Simulation summary

A sheet of MgZnCl4 in C2/m (number of layers: 2) was studied in HSE06@PBE, where its surface electron affinity equals 2.97 eV. A sheet of GeSb2Te4 in R3m (1 layer) was studied in DFT (LDA) (remark: doubtful), where its surface electron affinity equals 5.03 eV. Within r2SCAN+rVV10, the (10-11) surface plane of akimotoite (magnesium metasilicate) in R-3 (7.9 Å thick layer) is found to have a surface electron affinity of 2.13 eV. Within PBE+D3(BJ), a CdZnS2(11-20) slab in R3m (7.9 Å thick layer) is found to have a surface electron affinity of 3.98 eV. a tetragonal cesium perrhenate(001) slab in I41/amd (14.7 Å thick layer) was studied in DFT (LDA), where its surface electron affinity equals 3.52 eV. A (10-10) film of cadmium telluride (roughly 12 Å in thickness, outermost Te sites occupied by Se) was studied in DFT-PBE, where its electron affinity equals 4.16 eV. a TaVO5(010) slab in P21/m (9.3 Å thick layer) was studied in DFT-PBEsol, where its surface electron affinity equals 5.29 eV. Within HSE06@PBE, the (100) surface of GaAl4As5 in Imm2 (8.0 Å film) is found to have a surface electron affinity of 3.91 eV. a CdZnSe2(11-20) slab in R3m (6.2 Å thick layer) was studied in AM05, where its surface electron affinity equals 3.72 eV. Within DFT-PBE, an In3Al3P3Sb2As(10-10) slab in P31m (18.9 Å thick layer) is found to have a surface electron affinity of 4.01 eV. Within DFT (r2SCAN), a sheet of arsenic telluride is found to have an electron affinity of 4.21 eV. The (001) surface of rock-salt SnSe in Fm-3m (6.0 Å film) was studied in LAK, where its surface electron affinity equals 2.88 eV. Experiment gives SnSe (orthorhombic (GeS-type, Pnma)) a surface electron affinity of 4.03 eV ((100) face, photoemission plus optical absorption). Within hybrid DFT (HSE06), the (100) surface of ZrTiO4 in Pmn21 (3.9 Å film) is found to have a surface electron affinity of 2.72 eV. Within DFT (LDA), an InAl2As2Sb(100) slab in Imm2 (8.4 Å thick layer) is found to have a surface electron affinity of 4.11 eV. Within PBE+rVV10L, the (001) surface of MgZr2O5 in Cmcm (5.2 Å film) is found to have a surface electron affinity of 2.02 eV. Within DFT-PBEsol, a MgZnO2(11-20) slab in R-3m (4.5 Å thick layer) is found to have a surface electron affinity of 4.02 eV. A sheet of molybdenum disulfide was studied in hybrid DFT (HSE06), where its electron affinity equals 3.96 eV. Within hybrid DFT (HSE06), a sheet of HfZrSe4 (uniaxially strained by +3% along a shortest lattice vector, transverse dimensions unchanged) is found to have an electron affinity of 4.88 eV. A sheet of Nb2S5 in Pmmn (2 layers) was studied in r2SCAN+D3(BJ), where its surface electron affinity equals 5.88 eV. A sheet of SnGeRhVTe6 was studied in hybrid DFT (HSE06) (remark: doubtful), where its electron affinity equals 4.19 eV. The (11-20) surface of GaAl2PAs2 in P3m1 (7.9 Å film) was studied in DFT-PBEsol, where its surface electron affinity equals 4.31 eV. A sheet of HfSnSeS3 (uniaxial strain of +1.6% in the sheet plane, transverse to the shortest primitive vector) was studied in hybrid DFT (HSE06), where its electron affinity equals 6.11 eV. Within DFT-PBEsol, Sn substituting for B in a sheet of BN (1 in 16) (remark: doubtful) is found to have an electron affinity of 4.78 eV. Within LAK, a cubic boron arsenide(110) slab in F-43m (15.2 Å thick layer) is found to have a surface electron affinity of 4.64 eV. a hafnium silicate(010) slab in Cmmm (16.4 Å thick layer) was studied in DFT (r2SCAN), where its surface electron affinity equals 5.31 eV. a collapsed tetragonal Ca122(101) slab in I4/mmm (3.7 Å thick layer) was studied in DFT-PBE (remark: doubtful), where its surface electron affinity equals 4.39 eV. Within DFT-PBE, an orthorhombic barium iodide(001) slab in Pnma (16.3 Å thick layer) is found to have a surface electron affinity of 2.31 eV. Within DFT-PBE, the (10-10) surface of TiSiC2 in P63mc (11.1 Å film) is found to have a surface electron affinity of 2.96 eV. Within HSE06@PBE, a GeSiO4(010) slab in Cmmm (9.2 Å thick layer) is found to have a surface electron affinity of 4.95 eV. A sheet of WSSe in R3m (1 monolayer) was studied in PBE+D3(BJ) (remark: doubtful), where its surface electron affinity equals 3.97 eV. The (0001) surface of hexagonal LaCl3 in P63/m (4.4 Å film) was studied in DFT-PBE, where its surface electron affinity equals 3.70 eV. The (110) surface of zinc-blende InSb in F-43m (4.7 Å film) was studied in PBE+D3(BJ), where its surface electron affinity equals 3.77 eV. In experiments on the (110) surface of InSb (F-43m), the surface electron affinity is 4.59 eV (single crystal, (110) face, photoelectric threshold minus gap).